Computed values

Formula  Space group  Functional  Calculated minimum vertical gap between the valence and conduction bands [eV]  Calculated band gap including spin-orbit coupling [eV]  Crystal density [g/cm3]  Energy relative to competing phases [meV per atom]  lab value
SnCu2BaS4  P3_121, no. 152  HSE06  1.79  1.76  4.53  -43  band gap = 1.96 eV (powder, 295 K, diffuse reflectance), band gap = 1.88 eV (UV-vis diffuse reflectance); SnCu2BaS4 (trigonal, P31): density = 4.532 g/cm³ (directly measured density)